First-principles data

formula	symmetry	case	theory	remark	result	experimental value
Ce2Cu2In	P4/mbm	-	r²SCAN	the magnetic order is undecided	site magnetic moment (max.) 0.94 μ_B; saturation magnetic polarisation J_s 0.00 T; magnitude of the spin polarization at the Fermi level 0.0 %; E(lowest non-FM order) − E(FM) -2 meV per magnetic atom	-
ZnTe	F-43m	at 3 GPa	GGA-PBEsol	-	lattice parameter a 5.964 Å; density ρ 6.041 g cm⁻³; average nearest-neighbour interatomic distance 2.583 Å; shortest Te–neighbor distance in the first coordination shell 2.583 Å; distance from Te to its farthest first-shell neighbor 2.583 Å; relative volume variation -5.060 %	ZnTe (F-43m) at ambient pressure: a = 6.1 Å (300 K); ZnTe (cubic, F-43m) at ambient pressure: density = 5.636 g/cm³ (single crystal, 298 K)
trigonal Al₃NP₂	P3m1, #156	-	PBEsol+D3(BJ)	-	bulk modulus K 104 GPa	-
tetragonal LaIr₂Si₂	P4/nmm, #129	-	r²SCAN	-	average volume per atom 17.6 Å³/atom	LaIr2Si2 (I4/mmm): volume = 17.18 Å³/atom (diffraction)
ScCuSi	P63/mmc	-	r²SCAN	-	density ρ 4.77 g cm⁻³; energy above the convex hull of competing phases 39 meV per atom; atomization energy per atom 4.85 eV/atom; N(E_F) 0.38 per eV per atom	ScCuSi (TiNiSi type, Pnma): density = 4.81 g/cm³ (X-ray density, X-ray diffraction)
orthorhombic LiMn₂FeF₈	Immm, #71	-	GGA-PBE	-	density ρ 3.67 g cm⁻³; atomization energy per atom 4.38 eV/atom	-
monoclinic Ba₂Ru₂O₇	C2, #5	-	r²SCAN	-	density ρ 5.76 g cm⁻³; energy above the convex hull of competing phases 108 meV per atom; atomization energy per atom 5.16 eV/atom	-
hexagonal HfAuGa	P6̄m2, #187	-	r²SCAN	-	rigidity modulus 71 GPa; E-modulus 183 GPa	-
hexagonal NpF₃	P6₃/mmc, #194	-	r²SCAN+rVV10	-	site magnetic moment (max.) 3.49 μ_B; saturation magnetic polarisation J_s 0.88 T; E(lowest non-FM order) − E(FM) 1 meV per magnetic atom	-
LaTaO4	Cmmm	-	LAK	-	theoretical band gap 2.89 eV	-
Ni4GeSi	Pmc21	-	optB88-vdW	-	theoretical band gap 0.00 eV	-
Zr₂InN MAX phase	-	-	GGA-PBEsol	-	formation enthalpy -1.22 eV/atom	-
orthorhombic BaSrCo₂O₅	Pmmm, #47	-	r²SCAN+U	-	density ρ 5.90 g cm⁻³	-
Ti2TaO6Br	Cmcm	-	r²SCAN+rVV10	-	theoretical band gap 1.20 eV	-
rhombohedral CaGaSnN₃	R3m, #160	-	r²SCAN, averaged at 300 K	-	average hole effective mass 0.96 mₑ	-
SnSi5	I-4m2	-	GFN1-xTB (tight binding)	-	average volume per atom 23.4 Å³/atom	-